First-principles data

We ran r²SCAN with spin-orbit coupling in second variation on Fe8ThY3 [R3m, No. 160] and found that its r2SCAN m_orb at the site with the largest local moment is 0.041 μB.

We ran DFT (r2SCAN) on La2O8Ti2Zn [P-4m2, No. 115] (at 300 K) and found that its lattice thermal conductivity κ_L of an individual 100 nm crystallite along the a axis is 5.4 W/(m K), its lattice contribution to the thermal conductivity along b within one grain of size 100 nm is 5.4 W/(m K) and its single-grain lattice thermal conductivity κ_l (c axis, 100 nm grain) is 2.1 W/(m K).

When Nb2Co2GaSb [I-42d] (at 300 K) is calculated with DFT (r2SCAN), the κ_lat is 19 W/(m K), the monoisotopic lattice thermal conductivity is 19 W/(m K), the lattice thermal conductivity at a grain size of 100 nm is 11 W/(m K), the lattice component of thermal diffusivity is 8.0 mm²/s, the C_V/V is 2.33 MJ/(m³ K) and the anharmonic phonon linewidth as a percentage of phonon frequency (weighted by heat capacity) is 0.49.

We ran DFT (r2SCAN) on Mg2Pd3Si [Cmmm, No. 65] and found that its DOS at E_F is 0.34 per eV per atom.

When Pd5Pt(11-20) surface [P-6m2, No. 187] (5.4 Å film) is calculated with DFT (PBEsol), the calculated VBM–CBM gap is 0.00 eV.

When Ag3AsS3(11-20) [R3c] covered by Ag(110) [Fm-3m] is calculated with r²SCAN+rVV10 (remark: this method failed a lab check: work of separation), the work of interfacial separation is 1.33 J/m².

We ran DFT (PBEsol) on GeSi2Sn [Fmm2, No. 42] (at 1 GPa) and found that its volume per atom is 24.8 Å^3/atom.

When F7K3Ni2 [I4/mmm, No. 139] (at 300 K) is calculated with r²SCAN+U, the frequency ω at which the normalized cumulative κ_L of 100 nm grains reaches 50% is 84 cm-1 and the frequency ω at which the normalized cumulative κ_L of 100 nm grains reaches 90% is 267 cm-1.

When Heusler InPd2Zr is calculated with r²SCAN+D3, the unit-cell edge length a is 6.545 Å. In the lab, it shows a = 6.536 Å (polycrystal, powder XRD).

We ran DFT (r2SCAN) on O4Sn2Ti [P4_2/mbc, No. 135] and found that its volume per atom is 15.4 Å^3/atom.

When Ca2Pd4SnGe3 [P-4m2] is calculated with DFT (r2SCAN), the formation enthalpy is -0.69 eV atom⁻¹.

We ran AK13 on Ba3MoO6 [C2/m, No. 12] (+1.5% biaxial strain in the (001) plane, other dimensions held) and found that its relative permittivity ε_r (electronic contribution, averaged over directions) is 4.211 and its direction-averaged n(0) is 2.052.